Calculated properties

r2SCAN run on monoclinic Ag₂SiS₃ [Cc] finished: valence-band hole effective mass at an angle of 11° to a = 1.6 m_e, valence-band hole effective mass at an angle of 11° to the reciprocal axis c* = 2.7 m_e, b-axis hole mass m_h,b = 3.1 m_e
r2SCAN run on monoclinic BaPt₂SbAs [P2₁/m] finished: E_form = -0.91 eV atom⁻¹
r2SCAN run on RbLaTa2O7 [P4/mmm] finished: highest polar LO phonon frequency = 923 1/cm
r2SCAN run on orthorhombic Ag₅Au [Cmmm] finished: C44 = 45.4 GPa, C55 = 44.5 GPa, C66 = 41.5 GPa
r2SCAN run on orthorhombic BiCu₂O₂(PO₄) [Pnma] finished: magnetic moment per atom = 0.00 μB/atom
r2SCAN+U run on triclinic Sr₂Ca₆Mn₇TiO₂₄ [P1] finished: EFG tensor eigenvalue V_zz for Ti = -0.49 ×10²¹ V/m², Ti quadrupolar asymmetry parameter η_Q = 0.86, absolute value of the nuclear quadrupole coupling constant of titanium = 2.91 MHz, highest nuclear quadrupole resonance frequency of titanium = 0.574 MHz
r2SCAN+rVV10 run on monoclinic Ca₃Cu₂Br₈ [C2/m] finished: calculated band gap of the monolayer = 2.91 eV
HSE06 run on NiCu2 [P-3m1], +2.25% uniaxial strain along [11-20], other dimensions held finished: calculated bandgap = 0.00 eV
r2SCAN run on CaZrNi2 [P4/mmm] finished: mean atomic volume = 18.3 A^3/atom
HISS run on tetragonal BaTiO₃, using the r²SCAN-relaxed structure finished: calculated bandgap = 4.03 eV; vs observed: band gap 3.2 eV
r2SCAN run on cubic Mg₅Pd₁₀Si₁₆(100) surface [F4̄3m], terminated by 2 Pd, with 2 Mg beneath and, on the other side, terminated by 2 Si, with 2 Si and MgPd₄ beneath finished: surface energy averaged over both terminations = 1.24 J m⁻², mean surface stress (f_xx + f_yy)/2 (tension positive) = 1.8 N/m
r2SCAN run on KCd2P3O10 [P21/m] finished: E_hull = 0.0 meV/atom, E_coh per atom = 4.84 eV atom⁻¹, calculated density = 4.10 g/cm^3
r2SCAN run on orthorhombic ErNiGe [Pnma] finished: E_form = -0.86 eV atom⁻¹
DD-RSH-CAM with spin-orbit coupling run on orthorhombic Rb₂GeF₆ [Immm] finished: offset of the lowest direct gap above the band gap calculated with DD-RSH-CAM = 0.01 eV
r2SCAN+rVV10 run on CrPSe3S [C2/m] finished: per-axis rms displacement of Cr atoms from equilibrium at 298 K = 0.095 Å, per-axis rms displacement of P atoms from equilibrium at 298 K = 0.097 Å, per-axis rms displacement of Se atoms from equilibrium at 298 K = 0.110 Å, per-axis rms displacement of S atoms from equilibrium at 298 K = 0.099 Å
r2SCAN run on Sc3ON [R-3] finished: E_form = -2.02 eV atom⁻¹
WC run on monoclinic PtPd₂NiGe₄ [Pm], uniaxial strain ∥ [001]: +1.5% finished: mean atomic volume = 15.6 A^3/atom
r2SCAN run on tetragonal Na₂BaPbO₄ [I4̄2m] finished: ab-plane effective electron mass = 0.58 m_e, electron effective mass along [001] = 0.46 m_e
HSE06 run on monoclinic Pd₃SnO₈ [P2/m], temperature: 300 finished: κ_ph at 300 K along the most thermally conductive direction, from the BTE at the HSE06 level = 103.41 W/(m·K), average lattice thermal conductivity without isotope scattering at 300 K from the Boltzmann transport equation using HSE06 = 51.40 W/(m·K), proportion of heat-carrying phonon scattering due to 4-phonon interactions at 300 K (Peierls-Boltzmann equation, HSE06 hybrid functional) = 5.8 %, phonon mean free path at 50% cumulative lattice thermal conductivity at 300 K (BTE, HSE06) = 104.1 nm, BTE-calculated a-axis lattice thermal conductivity κ_L at T = 300 K at the HSE06 level = 5.50 W/(m·K), lattice thermal conductivity along the b axis at 300 K from the Boltzmann transport equation with HSE06 = 103.41 W/(m·K)
HSE06 run on trigonal ordered Hg₀.₅Cd₀.₅Te [P3m1], Va(Hg) (remark: further charges may be stable) finished: ε(2+/0) − E_v = 0.03 eV, E_c − ε(2+/0) = 0.59 eV, ε(0/2-) − E_v = 0.40 eV, E_c − ε(0/2-) = 0.21 eV
HSE12s run on zinc-blende GaN [F-43m], +1.2% biaxial strain in the (110) plane finished: calculated bandgap = 3.01 eV; vs observed: unstrained GaN (zincblende, F-43m): band gap 3.23 eV (direct, modulated photoreflectance)
r2SCAN run on Ag4AsSe5 [I4] finished: ρλ product along the least favorable axis = 19.3 ×10⁻¹⁶ Ω m²
r2SCAN+rVV10 run on monoclinic La₄Si₄I₃ [C2/m] finished: shear modulus G = 25.1 GPa, Young's modulus = 64.0 GPa, Poisson ratio = 0.27, calculated density = 5.36 g/cm^3, bulk modulus = 47.1 GPa, universal anisotropy index A^U = 0.37
PBEsol run on YNi4Si [Cmmm] finished: E_form = -0.64 eV atom⁻¹